{"formula": "Sr₅Ge₅Si₂", "sg": "No. 12", "xc": "r²SCAN", "principal EFG component V_zz at the Si site [×10²¹ V/m²]": -2.12, "(V_xx − V_yy)/V_zz at the Si site": 0.19}
{"formula": "2H-molybdenum disulphide", "case": "point defect Mg_Mo", "xc": "HSE", "remark": "further charges may be stable", "zero-phonon line energy E_ZPL for capture of a hole by the defect with charge -2 [eV]": 0.95, "lattice reorganization energy λ (h⁺ capture, initial q = -2) [eV]": 0.03, "peak emission energy E_em for hole capture at charge -2 (if radiative) [eV]": 0.93, "300 K emission peak width (FWHM) for capture of a VBM hole by the -2 charge state [eV]": 0.09}
{"formula": "Na", "sg": "Im-3m", "case": "(111) surface, 4.8 Å film", "xc": "r2SCAN+D3(BJ)", "remark": "doubtful", "DOS near E_F (about ±0.2 eV) [states/eV per atom]": 0.518}
{"formula": "Rh₂ZnAl", "sg": "No. 51", "xc": "r²SCAN", "remark": "metallic, and in good metals electrons carry most of the heat", "B/G ratio": 1.99, "longitudinal acoustic velocity [km/s]": 6.04, "transverse sound velocity [km/s]": 3.31, "mean sound velocity v_m [km/s]": 3.70, "Debye temperature θ_D [K]": 465, "lower limit of lattice thermal conductivity [W m⁻¹ K⁻¹]": 1.3}
{"formula": "MgBi₂", "sg": "No. 139", "xc": "r2SCAN+rVV10", "remark": "elastically unstable", "elastic tensor component C11 [GPa]": 20.1, "elastic tensor component C12 [GPa]": 71.2, "elastic tensor component C13 [GPa]": 11.8, "elastic tensor component C33 [GPa]": 56.2, "elastic tensor component C44 [GPa]": 10.5, "elastic tensor component C66 [GPa]": 15.5}
{"formula": "antimony(III) oxyfluoride", "sg": "No. 11", "xc": "r2SCAN+rVV10", "average electron effective mass [m_0]": 1.10}
{"formula": "CsCaTiBr6", "sg": "C2", "xc": "r2SCAN+U+rVV10", "paramagnetic Curie–Weiss temperature [K]": 0.94}
{"formula": "wurtzite AlN", "sg": "P63mc", "case": "Zn on Al's site next to a vacancy of N", "xc": "HSE", "(2+/+) defect level above the top of the valence band [eV]": 1.39, "(2+/+) defect level below the bottom of the conduction band [eV]": 4.21, "(+/0) defect level above the top of the valence band [eV]": 1.46, "(+/0) defect level below the bottom of the conduction band [eV]": 4.14, "(0/-) defect level above the top of the valence band [eV]": 4.88, "(0/-) defect level below the bottom of the conduction band [eV]": 0.72}
{"formula": "LaSc3(BO3)4", "sg": "C2/c", "case": "at 300 K", "xc": "r²SCAN", "κ_L along a in a single 100 nm grain [W m⁻¹ K⁻¹]": 2.7, "intragrain lattice thermal conductivity along b for a grain size of 100 nm [W m⁻¹ K⁻¹]": 3.2, "lattice thermal conductivity along the c axis within a single 100 nm grain [W m⁻¹ K⁻¹]": 2.1}
{"formula": "Ba₃As₃P₃N₈O₆", "sg": "No. 1", "xc": "r²SCAN", "calculated band-gap energy [eV]": 4.12}
{"formula": "amorphous W65Al19Ni16", "xc": "r²SCAN", "remark": "a learned potential made the glass; some cells are partly ordered; this method failed its lab check", "thermal conductivity at 100 K [W m⁻¹ K⁻¹]": 1.90, "thermal conductivity at 150 K [W m⁻¹ K⁻¹]": 2.71, "thermal conductivity at 200 K [W m⁻¹ K⁻¹]": 3.49, "thermal conductivity at 250 K [W m⁻¹ K⁻¹]": 4.26, "thermal conductivity at 400 K [W m⁻¹ K⁻¹]": 6.59, "thermal conductivity at 500 K [W m⁻¹ K⁻¹]": 8.17}
{"formula": "HfTi₂N₃", "sg": "No. 71", "xc": "PBEsol+SOC", "ρ_a(300 K) [μΩ-cm]": 18, "resistivity ρ_b at T = 300 K [μΩ-cm]": 17, "c-axis resistivity at 300 K [μΩ-cm]": 20}
{"formula": "KAgP₂O₆", "sg": "No. 14", "xc": "r²SCAN", "nearest-neighbour bond length d(P–O) [Å]": 1.49, "nearest-neighbour bond length d(Ag–O) [Å]": 2.31, "nearest-neighbour bond length d(K–O) [Å]": 2.69}
{"formula": "Cu₃NbSe₂S₂", "sg": "No. 35", "case": "hole transport", "xc": "HSE06+SOC", "peak relaxation-time-normalized power factor at 300 K [×10¹⁰ W/(m K² s)]": 13, "peak relaxation-time-normalized power factor at 600 K [×10¹⁰ W/(m K² s)]": 36, "peak relaxation-time-normalized power factor at 900 K [×10¹⁰ W/(m K² s)]": 53}
{"formula": "Na₅CoO₄", "sg": "No. 61", "xc": "HSE", "calculated lowest direct bandgap [eV]": 3.09}
{"formula": "Gd₉Bi₅O₅", "sg": "No. 85", "xc": "r²SCAN", "5d-projected local density of states at the Fermi level per eV per gadolinium atom": 0.45, "4f-projected local density of states at the Fermi level per eV per gadolinium atom": 0.082, "6s-projected local density of states at the Fermi level per eV per bismuth atom": 0.005, "6p-projected local density of states at the Fermi level per eV per bismuth atom": 0.069, "2p-projected local density of states at the Fermi level per eV per oxygen atom": 0.022}
{"formula": "CrMn₂SnN", "sg": "No. 123", "case": "119Sn Mössbauer spectrum", "xc": "r²SCAN", "Sn Mössbauer shift δ (w.r.t. CaSnO₃ or SnO₂) [mm/s]": 1.75, "nuclear quadrupole splitting of Sn [mm/s]": 0.07, "principal EFG component V_zz at the Sn site [×10²¹ V/m²]": -0.81, "(V_xx − V_yy)/V_zz at the Sn site": 0.00}
{"formula": "rock-salt palladium hydride", "experiment": "volume = 8.52 Å³/atom (diffraction)", "xc": "r²SCAN", "V/N [Å³/atom]": 8.6}
{"formula": "AgBi₂InS₅", "sg": "No. 36", "case": "point defect F_S, site 4a at 0 0.43 0.93, in the growth that favours it most", "xc": "r2SCAN with HSE06 band edges", "charge-state +1 formation energy (E_F at the VB maximum) [eV]": -0.38, "charge-state 0 formation energy (E_F at the VB maximum) [eV]": 0.96, "charge-state -1 formation energy (E_F at the VB maximum) [eV]": 2.57}
{"formula": "Cu₃In₂Sb₄", "sg": "No. 61", "xc": "r2SCAN+rVV10", "ΔH_f [eV per atom]": 0.07}
{"formula": "distorted 1T-niobium ditelluride", "xc": "PBEsol+SOC", "median phonon energy weighted by contribution to the resistivity at 77 K [meV]": 8.6}
{"formula": "KS₂F₉", "sg": "No. 2", "xc": "HSE", "calculated band-gap energy [eV]": 5.57}
{"formula": "Ir₅RhAl₆", "sg": "No. 65", "case": "(010)-oriented surface, 6.3 Å film", "xc": "PBEsol+DMFT", "largest paramagnetic-state d-shell local moment at long times [Bohr magnetons]": 0.083, "maximum equal-time d-shell moment [Bohr magnetons]": 1.104, "quasiparticle mass enhancement factor m*/m_b": 1.019}
{"formula": "ordered Hf₀.₅Ti₀.₅O₂", "sg": "No. 13", "case": "point defect V_Hf, in the growth that favours it most", "xc": "r2SCAN with HSE06 band edges", "defect formation energy at mid-gap [eV]": 3.39}
{"formula": "zirconium orthosilicate", "sg": "No. 141", "case": "point defect W_Si, 1 in 6", "xc": "PBEsol+SOC", "M_tot per cell [Bohr magnetons]": 1.984, "largest atomic spin magnetic moment [Bohr magnetons]": 1.229, "maximum absolute m_orb over all atomic sites [Bohr magnetons]": 0.494}
{"formula": "Sr2La2MgRu3O12", "sg": "P1", "xc": "r²SCAN", "elastic tensor component C11 [GPa]": 237, "elastic tensor component C12 [GPa]": 138, "elastic tensor component C13 [GPa]": 97.3, "elastic tensor component C22 [GPa]": 274, "elastic tensor component C23 [GPa]": 125, "elastic tensor component C33 [GPa]": 310}
{"formula": "MoOs₃", "sg": "No. 59", "case": "+1.5% biaxial strain in the (100) plane, other dimensions held", "xc": "r²SCAN", "average nearest-neighbor distance ⟨d_NN⟩ [Å]": 2.710, "smallest first-neighbour distance of molybdenum [Å]": 2.713, "maximum first-shell Mo–neighbour separation r_max [Å]": 2.817}
{"formula": "beta-LaYbS₃", "xc": "r²SCAN", "S 3p PDOS per atom integrated over occupied states": 4.7, "sulfur 3p band centre (filled states only, Fermi level at zero) [eV]": -1.87}
{"formula": "ScTa₄C₅", "sg": "No. 166", "xc": "r²SCAN", "3d-projected local density of states at the Fermi level per eV per scandium atom": 0.17, "5d-projected local density of states at the Fermi level per eV per tantalum atom": 0.40, "2p-projected local density of states at the Fermi level per eV per carbon atom": 0.15}
{"formula": "C₉H₈BrNO₂", "sg": "No. 2", "xc": "r2SCAN+rVV10", "m*_h (14° off [101̄]) [m_0]": 0.83, "hole effective mass at 12° from the b axis [m_0]": 2.8, "m*_h (25° off [111]) [m_0]": 22}
{"formula": "ZnAlAsSe", "sg": "No. 160", "case": "at 600 K", "xc": "r²SCAN", "κ_L [W m⁻¹ K⁻¹]": 8.1, "lattice thermal conductivity κ_pure of isotopically pure material [W m⁻¹ K⁻¹]": 8.2, "lattice thermal conductivity including grain-boundary scattering (100 nm grains) [W m⁻¹ K⁻¹]": 4.9, "thermal diffusivity due to phonons [mm²/s]": 4.6, "C_V/V [MJ/(m³ K)]": 1.78, "heat-capacity-weighted anharmonic linewidth (% of frequency)": 1.8}
{"formula": "1T-TaS₂/1L-MoSi₂N₄ contact", "xc": "r2SCAN+rVV10", "ideal work of separation (unrelaxed) [J/m²]": 0.313, "interfacial separation d_int [Å]": 3.239, "contact work function [eV]": 5.195, "vacuum level shift on adding the 2D layer [eV]": -0.131}